First-principles data

Cs2TiIBr5 (space group I4mm) | r2SCAN+rVV10 | electron effective mass m* 3.00 mₑ
ordered Rb2S0.5Se0.5 (space group P4/mmm) | vdW-DF-cx | ΔEf -1.3 eV/atom
WPd4 (space group I4/m) | DFT-PBEsol | atomic volume 15 A^3/atom
NpMo2O6 (space group P42/mnm) | r2SCAN+U | m*_DOS (electrons) 15 mₑ | effective conduction band density of states (300 K) 1.5e+21 cm^-3 | ΔE to next CB (same spin) 0.00 eV | separation between the spin-up and spin-down conduction band minima 0.58 eV | hole mass 1.6 mₑ | mh* (DOS) 3.0 mₑ
HfSi on c-BN(001) | r2SCAN with HSE06 band edges (remark: this method failed its lab check) | electron Schottky barrier 3.39 eV | hole Schottky barrier 2.39 eV
KSbS2 (space group C2/c), +0.75% uniaxial strain along [010] | r2SCAN+D4 | computed energy band gap 1.8 eV; vs experimental value: unstrained KSbS2 (C2/c): band gap 1.67 eV (polycrystal, 300 K, database entry flagged as not calculated)
CuF3 (space group P6322), for T = 300 K | DFT-r2SCAN | lattice component of thermal conductivity (κl) 16 W/m-K | κL (isotopically pure) 16 W/m-K | lattice thermal conductivity at a crystallite size of 100 nm 10 W/m-K | lattice component of thermal diffusivity 4.9 mm²/s | heat capacity at constant volume (Cv) 3.23 MJ/(m³ K) | heat-capacity-weighted phonon–phonon linewidth in per cent of frequency 1.0
wurtzite AlN (space group P63mc), Pt on Al's site | DD-RSH-CAM | (-/0) charge transition level above the VBM 3.42 eV | (-/0) charge transition level below the CBM 3.05 eV | (2-/-) charge transition level above the VBM 4.31 eV | (2-/-) charge transition level below the CBM 2.16 eV | (3-/2-) charge transition level above the VBM 5.07 eV | (3-/2-) charge transition level below the CBM 1.40 eV
SrNb8O14 (space group Pbam) | DFT-HSE06 | computed minimum direct band gap 0.92 eV | computed band gap with SOC 0.92 eV
MgV2O4 (space group Cm) | r2SCAN+U | stiffness coefficient c44 62.8 GPa | stiffness coefficient c55 67.2 GPa | stiffness coefficient c66 68.1 GPa | stiffness coefficient c15 -22.2 GPa | stiffness coefficient c25 25.8 GPa | stiffness coefficient c35 -1.7 GPa
Mg2TiRh4Ge (space group P4/mmm) | DFT-r2SCAN | EFG Vzz (Ti) 0.65 ×10²¹ V/m² | titanium electric field gradient (EFG) asymmetry parameter 0.00 | magnitude of the Ti quadrupole coupling constant 3.88 MHz | Ti NQR frequency ν_NQR (highest line) 0.831 MHz | EFG Vzz (Rh) 2.76 ×10²¹ V/m² | rhodium electric field gradient (EFG) asymmetry parameter 0.56
Y2Ti4O11 (space group C2/c) | DFT-r2SCAN | shear elastic modulus 65.6 GPa | modulus of elasticity in tension 171 GPa | transverse contraction ratio 0.31 | density ρ 4.57 g/cm^3 | bulk modulus 137 GPa | universal anisotropy index A^U 0.73